Crystal; Space group; Case; expt.; Functional; Remark; Result
MoDyO4Br; P-1; -; -; r2SCAN meta-GGA; 4f levels left out; "hull distance 0.0 meV per atom; mass per unit volume 5.42 g cm⁻³"
MgLi2Si; F-43m; neutral Li monovacancy (next to 4 Li and 4 Mg), 64-atom cell; -; MVS; doubtful; total spin magnetic moment of the cell 1 μB
La2SeSF2; P4mm; -; -; r2SCAN meta-GGA; -; ΔH_f -3.39 eV per atom
IrNi2La2; Immm; -; -; r2SCAN meta-GGA; -; "elastic modulus c44 2.2 GPa; elastic modulus c55 6.1 GPa; elastic modulus c66 46.8 GPa"
melilite-type MnSr2Ge2O7 (101) surface; -; top layer O (out of GeO2), then Sr, O, GeO (out of GeO2) and O; -; r²SCAN+U; -; surface energy 0.84 J/m2
Ca2Ni5Sb3; Cmc21; -; -; r2SCAN meta-GGA; -; ΔH_f -0.43 eV per atom
Ru5Zr2Si2Sb; P4/mbm; 99Ru Mössbauer parameters; -; r2SCAN meta-GGA; -; ⟨δ⟩ relative to Ru metal -0.41 mm/s
Ce2PrNd3N6; C2/m; -; -; HSE06 hybrid DFT; 4f moments left out; max. abs. magnetic moment per Ce atom (within atomic spheres) 0.72 μB
MgCdO2; Pna21; temperature: 900, bands: hse06, carriers: electrons, doping: 19; -; r²SCAN's bands fitted to HSE06's (with spin-orbit coupling); -; HSE06+SOC band gap of the bands used 2.89 eV
V3AsTe3; P63/m; -; -; r2SCAN meta-GGA; -; VB1–VB2 splitting in the spin channel of the VBM 0.00 eV
CoIr2Zr; P4/mmm; -1.2% biaxial strain in the (100) plane; -; GGA-PBEsol; doubtful: the average over energy may be far from the value at the Fermi level itself, and can even change the other way; density of states within about 0.2 eV of the Fermi energy 0.892 states/eV per atom
Cu2CoSnSe4; I-42m; at 300 K; -; r2SCAN meta-GGA; -; "lattice thermal conductivity along the a axis within a single 100 nm grain 3.6 W/mK; single-grain lattice thermal conductivity κ_l (b axis, 100 nm grain) 3.6 W/mK; intragrain lattice thermal conductivity along c for a grain size of 100 nm 2.7 W/mK"
Mo2Cr4Ge3C3; C2/c; -; -; r2SCAN meta-GGA; -; "shortest Mo–C distance 2.00 Å; shortest Cr–C distance 2.05 Å; shortest Cr–Ge distance 2.61 Å"
AuIrLa4; P21/m; -; -; r2SCAN meta-GGA; -; "Drude plasma energy ħΩ_p 2.80 eV; v_F,rms 2.87 ×10⁵ m/s; resistivity–mean free path product (ρλ) 19.7 ×10⁻¹⁶ Ω m²; ħω_p,min 2.54 eV; largest principal plasma frequency 3.10 eV; resistivity–mean free path product along the best axis 16.4 ×10⁻¹⁶ Ω m²"
ZnWN2; P63/mmc; self-trapped electron; -; r2SCAN meta-GGA; no self-trapped carrier was found; polaron binding energy 0.00 eV
Au4Ag4Sb; I4/mmm; -; -; r2SCAN meta-GGA; metallic, and in good metals electrons carry most of the heat; "K/G 5.67; longitudinal speed of sound 3.21 km s⁻¹; shear wave velocity 1.21 km s⁻¹; average sound speed v_avg 1.38 km s⁻¹; Debye temperature θ_D 156 K; κ_min 0.45 W/mK"
Fe3PdN; Pm-3m; (110) surface, ending in half a plane of Fe over FePdN; -; r2SCAN meta-GGA; -; "γ_avg 2.07 J/m2; mean direction-averaged surface stress (tensile positive) 1.1 N/m"
Y4SnCBi; Cmcm; -; -; r2SCAN meta-GGA; -; electronic density of states at the Fermi level N(E_F) 0.58 per eV per atom
bismuth niobate; C2/c; positive charge carriers (holes); -; r²SCAN + spin-orbit coupling; -; "max. power factor/τ (T = 300 K) 18 ×10¹⁰ W/(m K² s); max. power factor/τ (T = 600 K) 38 ×10¹⁰ W/(m K² s); max. power factor/τ (T = 900 K) 53 ×10¹⁰ W/(m K² s)"
GaInCu2Te2Se2; C2; N substituting for Te, in the growth that favours it most; -; r²SCAN+rVV10 with HSE06 band edges; -; ΔH_f (E_F = E_VBM + E_g/2) 2.11 eV
TaCu3Te3S; R3m; -; -; r²SCAN+rVV10 and r²SCAN; -; "maximum longitudinal piezoelectric stress coefficient 0.19 C/m2; maximum longitudinal piezoelectric coefficient d_33* 3.6 pC/N; largest shear piezoelectric modulus d 4.6 pC/N; hydrostatic piezoelectric strain coefficient (magnitude) 1.9 pC/N; maximum longitudinal piezoelectric voltage coefficient 50.1 mV m/N; max. coupling kt² 0.8 %"
C3H12Li2N6O7S; C2/c; -; -; r²SCAN+rVV10 and r²SCAN; -; "α_e 4.88; conduction-band polaron binding energy 306 meV; average LO phonon energy 59 meV"
yttrium orthovanadate; I41/amd; -; static permittivity 9.9 (polycrystal, microwave dielectric measurement); r²SCAN+D3; -; ε_s 11.0
La3Rh2B2N3; I4/mmm; -; -; r2SCAN meta-GGA; -; bulk modulus K 163 GPa